DFT results

Th2S5 in Pbcn, substitutional As impurity at the S site (AsS), on the 8d position, fractional coordinates 0.1, 0.4, 0.15
functional: r²SCAN with HSE06 band edges
remark: further charges may be stable
(+3/0) transition level above the valence band: 0.47 eV
(+3/0) transition level below the conduction band: 2.27 eV
acceptor ionization energy (0/-1): 0.61 eV
(0/-1) acceptor level below the conduction band: 2.12 eV

ZrMn3Ni12 in P4/mmm
functional: r²SCAN
magnetisation μ0M: 1.03 T
spin polarization P at the Fermi energy: -23 %

cubic Mg2Si(110)/rhombohedral RbTbSe2(10-14) heterostructure
functional: r²SCAN+rVV10 with HSE06 band edges
remark: 4f levels left out
band offset VBM(Mg2Si) − VBM(RbTbSe2): 1.96 eV
band offset CBM(Mg2Si) − CBM(RbTbSe2): -0.0365 eV

CsEuI3 in P4/mbm
functional: r²SCAN+rVV10
maximum spin moment within an atomic sphere: 6.93 μB
ΔE (lowest non-altermagnetic order minus lowest altermagnetic order): -0.9 meV per magnetic atom

SrCrF6 in R-3
functional: GGA-PBEsol
remark: doubtful: it relaxed to a cell whose proportions differ from the given one's by over 8%; without LO-TO splitting
highest Γ-point phonon frequency: 623 cm^-1

RbH2PO3 in P2_1/c
functional: r²SCAN
4p orbital population per Rb atom (occupied states): 6.0
band center ε_4p − E_VBM of occupied Rb states: -7.89 eV
1s orbital population per H atom (occupied states): 0.7
band center ε_1s − E_VBM of occupied H states: -4.34 eV
3p orbital population per P atom (occupied states): 1.5
band center ε_3p − E_VBM of occupied P states: -4.75 eV

FeCr2S4 in C2/m
functional: HSE
calculated direct band gap: 1.94 eV

Ca2La8Cr5Ti5O30 in P-1
functional: r²SCAN+U
calculated direct band gap: 0.72 eV

Y2Ti2O5Te2 in I4/mmm
functional: r²SCAN+rVV10
Fermi-level DOS including spin-orbit effects: 0.17 per eV per atom

Ca2Au3Sb in Pmm2
functional: r²SCAN
average volume per atom: 23.3 Å^3/atom

Sc2In in P6_3/mmc
functional: r²SCAN
remark: metallic, and in good metals electrons carry most of the heat
bulk-to-shear modulus ratio: 1.68
longitudinal wave velocity: 5.08 km/s
sound velocity vT (shear mode): 2.93 km/s
vm: 3.25 km/s
ΘD: 341 K
minimum lattice thermal conductivity: 0.75 W/m-K

Ag9Au17Bi in Imm2
functional: GGA-PBEsol
shear modulus G: 32 GPa
Young's modulus of elasticity: 91 GPa

Au4BiSb in Amm2
functional: r²SCAN
orbital-resolved DOS at EF for Au 5d (eV⁻¹ per Au atom): 0.11
orbital-resolved DOS at EF for Bi 6s (eV⁻¹ per Bi atom): 0.022
orbital-resolved DOS at EF for Bi 6p (eV⁻¹ per Bi atom): 0.53
orbital-resolved DOS at EF for Sb 5s (eV⁻¹ per Sb atom): 0.044
orbital-resolved DOS at EF for Sb 5p (eV⁻¹ per Sb atom): 0.59

Sr2CuGa7 in P-4m2
functional: r²SCAN
plasma energy ħω_p: 4.8 eV
Fermi-surface rms of the electron group velocity: 0.75 ×10⁶ m/s
ω_log: 8.2 meV
ħω̄_2: 14 meV
λ⟨ω²⟩: 120 meV²
phonon energy at which the cumulative electron-phonon coupling λ(ω) reaches half its total: 9.9 meV

CaSc2TiO6 in R3, N on O's site, site 9b at 0.02 0.33 0.12
functional: HSE
(+3/+2) triple donor level above the valence band: 1.94 eV
(+3/+2) triple donor level below the conduction band: 3.27 eV

MoB2 in Pmmn
functional: GGA-PBEsol
bulk elastic modulus: 300 GPa
lab value: MoB2 (R-3m): bulk modulus = 314 GPa (powder, synchrotron XRD in diamond anvil cell to 24.1 GPa)

Ca2Zn3CdSe2Te4 in C2
functional: PET-OMat-S (machine-learned potential)
average volume per atom: 32.8 Å^3/atom

Ti3PdPt2Ge2Si in Amm2
functional: HSE
remark: doubtful: it includes the strain energy of another functional's geometry
formation energy: -0.91 eV per atom

amorphous As17Ge16Se67
functional: r²SCAN+rVV10
remark: a learned potential made the glass
mass per unit volume: 4.254 g/cm3
Young's modulus of elasticity: 13.925 GPa
average atomic coordination: 2.497
average bond length: 2.398 angstrom
formation energy: -0.116 eV per atom

CuInHfS4 in Imma, Al on Hf's site
functional: HSE
acceptor ionization energy (0/-1): 0.02 eV
(0/-1) acceptor level below the conduction band: 1.28 eV

Tl3Mn2Br8 in C2/m
functional: r²SCAN+U+rVV10
6s orbital population per Tl atom (occupied states): 1.9
Tl 6s-band center vs. EF (occupied states): -3.66 eV
6p orbital population per Tl atom (occupied states): 0.8
3d orbital population per Mn atom (occupied states): 5.2
Mn 3d-band center vs. EF (occupied states): -3.23 eV
4p orbital population per Br atom (occupied states): 5.5

VP2O6 in C2/c
functional: r²SCAN+U
calculated direct band gap: 3.20 eV

CsTlUCl6 in P-31c
functional: HSE
calculated direct band gap: 3.23 eV

BiTeO4 in C2/c
functional: r²SCAN
ρλ product along the least favorable axis: 104 ×10⁻¹⁶ Ω m²

W3VS6Se2 in Imm2, substitutional As impurity at the S site (As(S)) (next to 3 W), 1 of 12 replaced
functional: MACE-MPA-0 (machine-learned potential)
remark: doubtful: it includes the strain energy of another functional's geometry
substitution energy: 1.52 eV

Ag6MnF12 in R-3
functional: r²SCAN+U
percent change in lattice parameter a per 1% change in volume: 0.35
Δc/c (%) per 1% ΔV/V: 0.30

InTiPSe5 in C2/m
functional: r²SCAN+rVV10
average Bader charge of In: 0.68 e
average Bader charge of Ti: 1.71 e
average Bader charge of P: 0.51 e
average Bader charge of Se: -0.58 e

Sr3P6O6N8 in P-3, substitutional Li impurity at the Sr site (LiSr), Wyckoff position 2d (1/3, 2/3, 0.12), in equilibrium with the host's decomposition products
functional: r²SCAN with HSE06 band edges
remark: further charges may be stable
formation energy ΔEf with the Fermi level at the center of the bandgap: 0.99 eV

La2TiPdAs2O2 in P-4m2
functional: r²SCAN shifted to the HSE06 gap
calculated excess of the optical onset over the energy gap: 0.35 eV
direct optical absorption onset E_onset at 10 μm⁻¹: 1.42 eV
direct absorption coefficient at 589 nm: 16 per μm
limiting efficiency of a 0.5-micrometre-thick solar cell based on the direct absorption spectrum: 15.3 %

Ca3Ga2Sb4 in C2/c
functional: MACE-MPA-0 (machine-learned potential)
lowest Γ-point phonon frequency excluding acoustic modes (imaginary reported as negative): 45.49 cm^-1

a-SrTiO3, substitutional Si impurity at the Ti site (SiTi)
functional: HSE
remark: this method missed its lab check; a learned potential made the glass
standard deviation over sites of the vertical charge transition level above the VBM, charge +1 to 0: 0.21 eV

CaF2-type NiSi2, neutral Si monovacancy (VSi), in the silicon-rich limit
functional: r²SCAN
defect formation enthalpy ΔHf: 0.28 eV